Computed values

Compound & Space group & System & Theory & Remark & Result & expt. \\
\hline
Zr$_{4}$CuAl$_{7}$ (10$\bar{1}$0) & P$\bar{3}$m1 & - & DFT (r2SCAN) & - & surface formation energy 1.8 J/m^2 & - \\
Al3O3N & R-3m & Al vacancy, site 3a at 0 0 0 & r2SCAN with HSE06 band edges & further charges may be stable & free-to-bound emission linewidth at 300 K (electron capture in charge state -2) 0.79 eV & - \\
Fe$_{3}$Ga & I4/mmm & - & PET-OMat-S (machine-learned potential) & - & C$_{11}$ 228.5 GPa; C$_{12}$ -20.27 GPa; C$_{13}$ 103.8 GPa; C$_{33}$ 106.0 GPa; C$_{44}$ 123.5 GPa & - \\
Sc5PdIn4 & P4/mmm & - & DFT (r2SCAN) & - & bulk modulus 77 GPa & - \\
Cs$_{3}$HgI$_{5}$ & Pbca & - & DFT (r2SCAN) & - & optical dielectric constant 3.47 & - \\
MgNb$_{2}$Si$_{2}$ & P4/mbm & - & optB88-vdW & - & formation energy per atom -0.3 eV/atom & - \\
lithium chloride (LiCl) & P6$_{3}$mc & - & DFT (r2SCAN) & - & energy above hull (E$_{hull}$) 0.0 meV/atom; atomisation energy per atom 3.51 eV/atom; crystal density 1.72 g cm⁻³ & LiCl (Fm-3m): cohesive energy = 164.8 kcal/mol; LiCl (cubic, Fm-3m): density = 2.07 g/cm³ (298 K) \\
Mg4Rh3Cu & I4/mmm & (100) surface, 6.6 Å film & hybrid DFT (HSE06) & - & electron work function 4.3 eV & - \\
HfFe & Pm$\bar{3}$m & - & DFT (r2SCAN) & - & fractional change in magnetic moment per fractional change in volume 5.72; bulk modulus under hydrostatic loading 156 GPa & - \\
Mg5Ga3 & Fmmm & - & DFT (r2SCAN) & - & atomic volume 19 Å³ per atom & - \\
filled skutterudite Co$_{4}$SnSb$_{12}$ & - & Zn substitutional on Co (Zn$_\text{Co}$), 1 in 8 & PBEsol+DMFT & - & largest persistent d-electron local moment in the paramagnet 0.103 Bohr magnetons; highest instantaneous on-site magnetic moment of the d electrons 1.336 Bohr magnetons & - \\
AlVO$_{3}$ & P2$_{1}$/m & - & r2SCAN+U & - & Al-projected ⟨ω$_{ph}$⟩ 456 cm-1; V-projected ⟨ω$_{ph}$⟩ 302 cm-1; O-projected ⟨ω$_{ph}$⟩ 501 cm-1 & - \\
Sr$_{2}$Cu$_{0.25}$Pd$_{0.75}$O$_{3}$ & Immm & random substitutional alloy & DFT (r2SCAN) & - & atomic volume 15 Å³ per atom & - \\
ZrV$_{2}$C$_{2}$ & Immm & - & r2SCAN-L & - & formation energy per atom -0.7 eV/atom & - \\
Ba$_{2}$(CN$_{2}$)Cl$_{2}$ & C2/m & - & DFT (r2SCAN) & - & atomic volume 25 Å³ per atom & - \\
Na2W2O7 & Pnma & - & DFT (r2SCAN) & without LO-TO splitting & highest-frequency Γ mode without LO–TO splitting 971 cm-1 & - \\
GaAlBP$_{3}$ & Cm & - & DFT (PBEsol) & - & bulk modulus 104 GPa & - \\
UPtGa$_{5}$ & P4/mmm & - & DFT (r2SCAN) & - & maximum local spin magnetic moment μ$_{spin}$ within a sphere 2.18 Bohr magnetons & ordered moment = 0.24 μB (for U, neutron diffraction) \\
Li$_{3}$Zn$_{2}$SbO$_{6}$ & C2/m & O vacancy (V$_\text{O}$), site 4i at 0.26 0 0.73 & r2SCAN with HSE06 band edges & further charges may be stable & number of unpaired electrons (q = +2) 0.00; number of unpaired electrons (q = +1) 1; number of unpaired electrons (q = 0) 0.00 & - \\
Nd$_{2}$Co$_{15}$Ga$_{2}$ & R$\bar{3}$m & - & DFT (r2SCAN) & - & mean Bader effective charge Q$_{B}$ of Nd 1.48 e; mean Bader effective charge Q$_{B}$ of Co -0.22 e; mean Bader effective charge Q$_{B}$ of Ga 0.14 e & - \\
PuPd$_{2}$Si$_{2}$ & I4/mmm & - & DFT (r2SCAN) & - & imaginary dielectric function ε$_{2}$ (interband only) at 0.5 eV 92; imaginary dielectric function ε$_{2}$ (interband only) at 0.75 eV 59; imaginary dielectric function ε$_{2}$ (interband only) at 1 eV 36; imaginary dielectric function ε$_{2}$ (interband only) at 1.25 eV 26; imaginary dielectric function ε$_{2}$ (interband only) at 1.5 eV 19; imaginary dielectric function ε$_{2}$ (interband only) at 2 eV 13 & - \\
Ag2SbSeS2 & Cmc21 & - & r2SCAN+rVV10 & - & avg. Im ε$_{inter}$ for λ from 800 to 2500 nm 4.5 & - \\
Li$_{2}$W(PO$_{4}$)$_{2}$ & P2$_{1}$/c & - & r2SCAN+U & - & formation energy per atom -2.4 eV/atom & - \\
Mg$_{14}$NbZn & Amm2 & - & DFT (r2SCAN) & - & mean Bader effective charge Q$_{B}$ of Nb -5.03 e; mean Bader effective charge Q$_{B}$ of Zn -1.82 e & - \\